* BaW16O42(P2O7)2 (space group C2/m): r2SCAN+U ε_2^inter(3 eV) 0.06, ε_2^inter(5 eV) 6.2
* monolayer α-In2Se3 (octahedral In down) on a Nb(100) electrode: r2SCAN+rVV10 (remark: the sheet didn't stay whole) unrelaxed W_sep 5.828 J/m², interlayer distance 1.482 Å, WF of the contact 3.629 eV, vacuum level with the sheet relative to that without it 1.005 eV
* Ba4Sr3Mg (space group P4/mmm): r2SCAN meta-GGA d ln μ/d ln V of the magnetic moment μ -0.08, K 11.0 GPa
* Tl4PuO5 (space group I4/m): r2SCAN+U heat of formation -1.55 eV/atom
* melt-quenched amorphous Si0.22Se0.68S0.1: r2SCAN+rVV10 (remark: a learned potential made the glass) mass density 3.407 g/cm^3, elastic modulus 11.490 GPa, mean coordination number 2.440, mean bond distance 2.284 Å, formation energy per atom (E_form) -0.276 eV/atom
* Ba2CaSnS4 (space group P2/m): r2SCAN+rVV10 shifted to the HSE06 gap theoretical absorption onset energy minus bandgap 0.58 eV, energy at which direct absorption first reaches 10 per micrometre 3.22 eV, linear absorption coefficient (direct transitions, 589 nm) 0.00 per μm, η_max of an ideal 0.5 μm thick solar cell (direct transitions only) 7.2 %
* BiNbF10 (space group P-1): r2SCAN+rVV10 m_e* (DOS) 1.9 mₑ, effective density of states at the conduction band edge at room temperature 6.6e+19 per cm³, CB1–CB2 separation 0.23 eV, hole effective mass m_p* 7.5 mₑ, hole DOS mass m_dh 8.9 mₑ, N_v at room temperature 6.7e+20 per cm³
* chalcopyrite zinc silicon diarsenide (space group I-42d), under 3 GPa: DFT (PBEsol) lowest optical phonon frequency at Γ (imaginary shown as negative) 65.15 cm⁻¹, κ_l,avg (300 K) 20.91 W m⁻¹ K⁻¹, phonon thermal conductivity perpendicular to the c-axis at room temperature 21.26 W m⁻¹ K⁻¹, lattice thermal conductivity in the c direction at room temperature 20.20 W m⁻¹ K⁻¹, mean phonon thermal conductivity κ_ph at room temperature, excluding phonon-isotope scattering 21.55 W m⁻¹ K⁻¹ [expt.: ZnSiAs2 (I-42d) at ambient pressure: thermal conductivity 14 W/(m K) (298 K), thermal conductivity 14 W/(m K) (300 K)]
* Ti2Ni2Al (space group P4/mbm), (100) surface, 13.4 Å film: r2SCAN meta-GGA work function 3.85 eV
* Pt2SnSe6 (space group C2/m): HSE06 hybrid DFT high-frequency dielectric constant ε_∞ 11.7, n 3.42, birefringence 0.960, sub-bandgap reflectance 0.300, electronic polarisability 39.4 Å³ per formula unit
* tungsten digermanide (WGe2) (space group I4/mmm), (001)-plane biaxial strain: +2.4%: DFT (PBEsol) average volume per atom 15.5 Å^3/atom
* Mg2In2S5 (space group P-3m1): r2SCAN+rVV10 hole effective mass in the ab plane 1.6 mₑ